Simulation summary

marcasite-type FeSe2 in Pnnm, at 2 GPa | DFT-PBEsol | lowest zone-center optical phonon frequency (negative if imaginary): 150.7 1/cm | lattice thermal conductivity (κ_xx + κ_yy + κ_zz)/3 at room temperature: 32.95 W/(m·K) | lattice thermal conductivity (κ_xx + κ_yy + κ_zz)/3 at room temperature with one isotope per element: 39.22 W/(m·K); vs expt.: FeSe2 (Pnnm) at ambient pressure: thermal conductivity 7.96 W/(m K) (polycrystal, 99.7% dense, 300 K, less the electrons' part, laser flash)
Cs3FeO4 in Fmm2, #42 | r2SCAN+U | ρ_calc: 4.70 g/cm^3 | E_compound − E_competing phases: 48 meV atom⁻¹
rock salt scandium(III) nitride in Fm-3m, #225, +2.25% (001) biaxial strain | DFT-r2SCAN | V/N: 11.8 Å3/atom; vs expt.: unstrained ScN (Fm-3m): volume 10.94 Å³/atom (diffraction)
trinickel disulphide (Ni3S2) in R32, #155 | DFT-PBEsol | V/N: 12.8 Å3/atom; vs expt.: volume 13.50 Å³/atom (diffraction)
WRuSi in F-43m, #216 | PET-OMAD-S (machine-learned potential) | longitudinal wave velocity of the polycrystalline aggregate: 5.418 km s⁻¹ | isotropic aggregate V_S: 2.402 km s⁻¹ | θ_D from the mean sound velocity: 320.6 K
tetragonal zinc diphosphide | DFT-HSE06 | calculated minimum direct band gap: 2.27 eV; vs expt.: smallest direct gap 2.46 eV (at an unstated temperature)
dicesium sulfide (Cs2S) in P42/mnm, #136 | DFT-PBE | ρ_calc: 2.95 g/cm^3 | cohesive energy: 2.44 eV per atom; vs expt.: Cs2S (Pnma): density 4.19 g/cm³ (direct density measurement), cohesive energy 191 kcal/mol, or 2.76 eV per atom (298 K)
InCrHf2Se6 in R-3, #148 | DFT-r2SCAN | highest hole effective mass in any crystal direction: 1.65 m₀ | vertical energy spacing from the valence band edge to the next band below: 0.11 eV | minimum CB to CB+1 separation ΔE_min around the CBM: 0.40 eV | smallest energy separation to the next band among states near the valence band maximum: 0.01 eV
antimony telluride iodide (SbTeI) in P3m1, #156, start: r²SCAN | GW (G0W0@r2SCAN) | calculated energy gap: 1.34 eV; vs expt.: SbTeI (phase not stated): optical gap 1.25 eV (along c, light polarised E parallel to c)
TaIrBe in P-62m, #189 | DFT-r2SCAN | ρ_calc: 16.04 g/cm^3 | E_compound − E_competing phases: -76 meV atom⁻¹ | cohesive energy: 6.98 eV per atom | DOS(E_F): 0.38 per eV per atom
Cs2NaSbI6 in P21/c, interstitial H | the study of a defect (r2SCAN+rVV10, against HSE06's band edges) | ΔE_f of the defect at midgap under optimal growth conditions for its formation: 1.92 eV | formation energy of H_i⁺ at the VBM: 0.57 eV
α-dilithium oxide | DFT-PBEsol | calculated minimum direct band gap: 5.389 eV
Zr4IrCu in I422 | isotropic Eliashberg theory in PBEsol | superconducting transition temperature from isotropic Eliashberg theory: 5.8 K
aluminium (Al) in Fm-3m, #225 | DFT-PBE | bulk modulus: 79 GPa; vs expt.: bulk modulus 72.2 GPa (300 K)
wurtzite Si0.5Ge0.5 in P63mc, #186, uniaxial strain ∥ [11-20]: -4.5% | PW91 | lowest zone-center optical phonon frequency (negative if imaginary): 68.20 1/cm
WRe2O6 in Pbcn | DFT-r2SCAN | ΔE_f: -1.80 eV per atom